tetragonal Br<sub>4</sub>KRbSn [No. 107]
functional: r2SCAN with spin–orbit coupling
spin-orbit-induced spin splitting in the valence band: 0.00 meV
VB spin-splitting coefficient α: 0.23 eV Å
conduction-band spin splitting: 0.00 meV
conduction-band spin-splitting coefficient α: 0.34 eV Å

CsCl-type AlRu
functional: DFT (r2SCAN)
elastic stiffness c44: 136.0 GPa
Hill-averaged Poisson ratio: 0.274
longitudinal acoustic velocity (polycrystalline average): 6.901 km/s
transverse acoustic velocity v<sub>T</sub> in polycrystalline form: 3.848 km/s
Debye temperature (elastic): 538.9 K
experiment: Poisson's ratio = 0.28 (polycrystal, experimental column of Table 8)

orthorhombic AgBi<sub>2</sub>InS<sub>5</sub> [No. 36], Ni<sub>In</sub>, in the growth that favours it most
functional: r2SCAN with HSE06 band edges
E<sub>form</sub> (E<sub>F</sub> at midgap): 0.41 eV

AlBMo MAB phase
functional: DFT-PBEsol
B<sub>0</sub>: 222 GPa
experiment: bulk modulus = 232.9 GPa (layered orthorhombic AlBMo, ceramic, 300 K, resonant ultrasound spectroscopy)